Measured properties

formula, source, unit cell volume
"Mg2Ga (hexagonal, P-62c, 18 atoms per cell)", lab-measured, "362.6 Å³, or 20.15 Å³ per atom"
"CePt2In7 (body-centered tetragonal, I4/mmm, Z = 2, single crystal, 2 K, single-crystal neutron diffraction)", lab-measured, "455.2 Å³, or 22.76 Å³ per atom"
"Pu2C3 (Pu2C3 type, I-43d, Z = 8)", lab-measured, "540.3 Å³, or 13.51 Å³ per atom"
"Gd (hcp, P63/mmc, 2 atoms per cell)", lab-measured, "65.14 Å³, or 32.57 Å³ per atom"
"CaSO4 (Cmcm, 24 atoms per cell, diffraction)", lab-measured, "305.1 Å³, or 12.71 Å³ per atom"
"C8H5F (P21, Z = 2, 90 K, diffraction)", lab-measured, "306.8 Å³, or 10.96 Å³ per atom"
"SmB3O6 (C2/c, Z = 4, diffraction)", lab-measured, "400 Å³, or 10.00 Å³ per atom"
"NaBC4O8 (Cmcm, Z = 4, 295 K, diffraction)", lab-measured, "657.3 Å³, or 11.74 Å³ per atom"
"FeCu2SnS4 (I-42m, 16 atoms per cell, polycrystal, X-ray diffraction)", lab-measured, "317.4 Å³, or 19.84 Å³ per atom"
"Tl3IrN6O12 (Fm-3m, 88 atoms per cell, diffraction)", lab-measured, "1235 Å³, or 14.04 Å³ per atom"
"ErTlS2 (R-3m, hexagonal axes, Z = 3, diffraction)", lab-measured, "304.9 Å³, or 25.41 Å³ per atom"
"Cs2ZrI6O18 (R-3, hexagonal axes, 81 atoms per cell, diffraction)", lab-measured, "1406 Å³, or 17.35 Å³ per atom"
"CdS (P63mc, 4 atoms per cell)", lab-measured, "99.47 Å³, or 24.87 Å³ per atom"
"Hf (hcp, P63/mmc, 2 atoms per cell, 293 K)", lab-measured, "44.87 Å³, or 22.44 Å³ per atom"
"Lu2WO6 (P2/c, Z = 4, 300 K, diffraction)", lab-measured, "430.5 Å³, or 11.96 Å³ per atom"
"GdOF (rhombohedral, R-3m, 18 atoms per cell, hexagonal axes)", lab-measured, "249.8 Å³, or 13.88 Å³ per atom"
"Co3S4 (linnaeite, Fd-3m, Z = 8)", lab-measured, "838.6 Å³, or 14.97 Å³ per atom"
"C9H8NO2 (P-1, 40 atoms per cell, 293 K, diffraction)", lab-measured, "396.7 Å³, or 9.92 Å³ per atom"
"C10H4NS2 (P21/c, Z = 4, 173 K, diffraction)", lab-measured, "798.7 Å³, or 11.75 Å³ per atom"
"KAs2HO6 (P21/c, Z = 4, 293 K, diffraction)", lab-measured, "531.5 Å³, or 13.29 Å³ per atom"
"PrCuMo2O8 (Pbca, 96 atoms per cell, diffraction)", lab-measured, "1527 Å³, or 15.91 Å³ per atom"
"CoC12O10N10H12S2 (P-1, Z = 1, 293 K, diffraction)", lab-measured, "525.1 Å³, or 11.17 Å³ per atom"
"EuTe (NaCl type, Fm-3m, Z = 4, 298 K)", lab-measured, "287.5 Å³, or 35.94 Å³ per atom"
"Na4Cu2S3 (tetragonal, I41/a, 144 atoms per cell)", lab-measured, "3285 Å³, or 22.81 Å³ per atom"
"RbAuSe2O8 (C2/m, Z = 2, diffraction)", lab-measured, "373.2 Å³, or 15.55 Å³ per atom"
"BaInGeH (P3m1, Z = 1, powder neutron diffraction)", lab-measured, "94.05 Å³, or 23.51 Å³ per atom"
"BaHF (PbCl2-type (cotunnite), partial H/F order, Pnma, 12 atoms per cell, 300 K, Pnma setting, powder neutron diffraction)", lab-measured, "223 Å³, or 18.58 Å³ per atom"
"C8H3S3 (C2/c, 112 atoms per cell, 160 K, diffraction)", lab-measured, "1426 Å³, or 12.73 Å³ per atom"
"AgLuMo2O8 (alloy, I-4, 24 atoms per cell, powder XRD)", lab-measured, "304.4 Å³, or 12.68 Å³ per atom"
"MoF3 (VF3 type, R-3c, hexagonal axes, Z = 6)", lab-measured, "338.5 Å³, or 14.10 Å³ per atom"
"TlFe3Te3 (P63/m, Z = 2, diffraction)", lab-measured, "319.7 Å³, or 22.84 Å³ per atom"
"NiTe6O13 (R-3, hexagonal axes, 120 atoms per cell, 298 K, diffraction)", lab-measured, "1684 Å³, or 14.03 Å³ per atom"